Calculated properties

Within r2SCAN+rVV10, ordered Sn<sub>0.25</sub>Ge<sub>0.75</sub>S (Pm, monoclinic) (remark: without LO-TO splitting) is found to have an ω<sub>max</sub>(Γ) of 328 cm-1. ordered Cd<sub>0.4</sub>Hg<sub>0.4</sub>Zn<sub>0.2</sub>S (R3m, rhombohedral) was studied in PET-OMat-S (machine-learned potential) (remark: without LO-TO splitting), where its ω<sub>max</sub>(Γ) equals 300 cm-1. Hf<sub>2</sub>Au<sub>3</sub> (P4/nmm, tetragonal) was studied in r²SCAN (remark: without LO-TO splitting), where its ω<sub>max</sub>(Γ) equals 166 cm-1. SrSnO<sub>3</sub> (strontium stannate) (C2/m, monoclinic) (using the CaSnO<sub>3</sub> cell parameters) was studied in GGA-PBEsol (remark: without LO-TO splitting), where its ω<sub>max</sub>(Γ) equals 724 cm-1. Within GGA-PBEsol, GaSiO<sub>3</sub> (P-31m, trigonal) (under +1.5% shear between [0001] and [11-20]) (remark: without LO-TO splitting) is found to have an ω<sub>max</sub>(Γ) of 799 cm-1. Within PET-MAD-S 1.6 (machine-learned potential), NaHgF<sub>3</sub> (R3c, rhombohedral) (remark: without LO-TO splitting) is found to have an ω<sub>max</sub>(Γ) of 406 cm-1. BaPtBiO<sub>6</sub> (P312, trigonal) was studied in SevenNet-0 (machine-learned potential) (remark: without LO-TO splitting), where its ω<sub>max</sub>(Γ) equals 564 cm-1. SrCo<sub>3</sub>(PO<sub>4</sub>)<sub>3</sub> (Imma, orthorhombic) was studied in r2SCAN+U (remark: without LO-TO splitting), where its ω<sub>max</sub>(Γ) equals 1109 cm-1. Within GGA-PBEsol, ordered Mg<sub>0.25</sub>Hg<sub>0.75</sub>S<sub>0.5</sub>Se<sub>0.5</sub> (Fmm2, orthorhombic) (remark: without LO-TO splitting) is found to have an ω<sub>max</sub>(Γ) of 327 cm-1. Within r²SCAN, Hg<sub>3</sub>(PO<sub>4</sub>)Cl (P2<sub>1</sub>3, cubic) (remark: has imaginary modes; without LO-TO splitting) is found to have an ω<sub>max</sub>(Γ) of 1039 cm-1. Within GGA-PBEsol, InAl3AsP3 (Amm2) (remark: without LO-TO splitting) is found to have an ω<sub>max</sub>(Γ) of 414 cm-1. Within r2SCAN+U, CuNi<sub>9</sub>O<sub>10</sub> (P-1, triclinic) (remark: without LO-TO splitting) is found to have an ω<sub>max</sub>(Γ) of 543 cm-1. Within EAM (force field), FeCoPt (Pnma, orthorhombic) (remark: without LO-TO splitting) is found to have an ω<sub>max</sub>(Γ) of 296 cm-1. Within GGA-PBEsol, niggliite (PtSn) ((11-20) biaxial strain, ε<sub>∥</sub> = +1.6%, ε<sub>⊥</sub> = 0) (remark: without LO-TO splitting) is found to have an ω<sub>max</sub>(Γ) of 172 cm-1. C4H5BrN2O (P-1) was studied in PET-MAD-S 1.6+D3(BJ) (machine-learned potential) (remark: without LO-TO splitting), where its ω<sub>max</sub>(Γ) equals 3594 cm-1. Within r2SCAN+D4, tetragonal potassium copper fluoride (I4/mcm, tetragonal) (remark: without LO-TO splitting) is found to have an ω<sub>max</sub>(Γ) of 499 cm-1. monoclinic tungsten trioxide (P2<sub>1</sub>/c, monoclinic) was studied in r²SCAN (remark: without LO-TO splitting), where its ω<sub>max</sub>(Γ) equals 1075 cm-1. RbPbSbCl<sub>6</sub> (P312, trigonal) was studied in r²SCAN (remark: without LO-TO splitting), where its ω<sub>max</sub>(Γ) equals 242 cm-1. Within GGA-PBEsol, tetragonal Ag₂BeGeS₄ (I4̄) (+2.25% shear, axes [110] and [001]) (remark: without LO-TO splitting) is found to have an ω<sub>max</sub>(Γ) of 529 cm-1. Within GGA-PBEsol, ordered Hf<sub>0.5</sub>Zr<sub>1.5</sub>Pd (P4mm, tetragonal) (at a pressure of 8 GPa) (remark: without LO-TO splitting) is found to have an ω<sub>max</sub>(Γ) of 242 cm-1. Within PET-OMat-S (machine-learned potential), Ag5SnSb (P4/mmm) (remark: doubtful: it relaxed to a cell whose proportions differ from the given one's by over 8%; without LO-TO splitting) is found to have an ω<sub>max</sub>(Γ) of 136 cm-1. Ba<sub>3</sub>Ta<sub>2</sub>O<sub>8</sub> (R-3m, rhombohedral) was studied in HSE (remark: without LO-TO splitting), where its ω<sub>max</sub>(Γ) equals 892 cm-1. Within PBEsol+D3(BJ), N (P63/mmc) (remark: without LO-TO splitting) is found to have an ω<sub>max</sub>(Γ) of 2370 cm-1. As measured, N2 (Pa-3) has a highest zone-centre phonon of 2328 cm⁻¹ (Raman). Ti<sub>4</sub>AuAsC<sub>2</sub> (P-6m2, hexagonal) was studied in MACE-MPA-0 (machine-learned potential) (remark: without LO-TO splitting), where its ω<sub>max</sub>(Γ) equals 493 cm-1. Within LDA, Cu3Au-type Pt<sub>3</sub>Mg (remark: without LO-TO splitting) is found to have an ω<sub>max</sub>(Γ) of 286 cm-1. Within r²SCAN, L12 Pd<sub>3</sub>Sn (Pm-3m, cubic) (remark: without LO-TO splitting) is found to have an ω<sub>max</sub>(Γ) of 198 cm-1. RbScO<sub>2</sub> (P6<sub>3</sub>/mmc, hexagonal) (ε_[1-100] = +1%, uniaxial) was studied in HSE (remark: without LO-TO splitting), where its ω<sub>max</sub>(Γ) equals 607 cm-1. Within r²SCAN, beta-cobalt aluminide (remark: without LO-TO splitting) is found to have an ω<sub>max</sub>(Γ) of 346 cm-1. Hf<sub>5</sub>Ga<sub>2</sub>C<sub>3</sub> (R-3m, rhombohedral) (at a pressure of 12 GPa) was studied in r²SCAN (remark: without LO-TO splitting), where its ω<sub>max</sub>(Γ) equals 665 cm-1. Within r²SCAN, palmierite-type strontium orthovanadate (ε<sub>biax</sub> = +3% in the (10-10) plane) (remark: without LO-TO splitting) is found to have an ω<sub>max</sub>(Γ) of 877 cm-1. Within SevenNet-0 (machine-learned potential), KAg<sub>3</sub>ZnC<sub>6</sub>N<sub>6</sub> (P312, trigonal) (remark: without LO-TO splitting) is found to have an ω<sub>max</sub>(Γ) of 2165 cm-1. Within GGA-PBEsol, ordered MgSe<sub>0.5</sub>Te<sub>0.5</sub> (I-42d, tetragonal) (ε<sub>biax</sub> = -1.2% in the (001) plane) (remark: without LO-TO splitting) is found to have an ω<sub>max</sub>(Γ) of 306 cm-1.